{"compound": "Al3CuMo2", "space_group": "P4/mmm, #123", "method": "rev-vdW-DF2", "V/N [Å3/atom]": 15.0}
{"compound": "B6BrK3O10", "space_group": "R3m, #160", "method": "r2SCAN", "V/N [Å3/atom]": 13.1, "lab value": "volume = 13.12 Å³/atom (296 K, diffraction)"}
{"compound": "In2Ga4TeS3Se2", "space_group": "Cm", "method": "r²SCAN+D3(BJ)", "V/N [Å3/atom]": 26.4}
{"compound": "CdSb", "space_group": "Pbca, #61", "method": "HSEsol", "V/N [Å3/atom]": 28.2, "lab value": "volume = 28.46 Å³/atom (diffraction)"}
{"compound": "F4FeLi", "space_group": "I-4, #82", "method": "HSE06", "V/N [Å3/atom]": 25.0}
{"compound": "CuNaO8Re2", "space_group": "C2/m, #12", "method": "r2SCAN", "V/N [Å3/atom]": 15.2}
{"compound": "GeO2Zr2", "space_group": "P-1, #2", "method": "r2SCAN", "V/N [Å3/atom]": 14.9}
{"compound": "Sc2InN2", "space_group": "Pmmn", "method": "r2SCAN", "V/N [Å3/atom]": 14.4}
{"compound": "C5H11NO2", "space_group": "P21/c, #14", "method": "r²SCAN+D3(BJ)-ATM", "V/N [Å3/atom]": 8.3, "lab value": "volume = 8.79 Å³/atom (100 K, diffraction)"}
{"compound": "P2S6Sn2", "space_group": "Pc, #7", "method": "RPBE", "remark": "it relaxed far from the starting structure", "V/N [Å3/atom]": 36.4, "lab value": "volume = 22.86 Å³/atom (diffraction)"}
{"compound": "CHf3N3Nb", "space_group": "Amm2, #38", "method": "HISS+SOC", "V/N [Å3/atom]": 11.4}
{"compound": "ordered Ba0.5Ca0.5F2", "space_group": "Cmc21, #36", "method": "r2SCAN", "V/N [Å3/atom]": 17.6}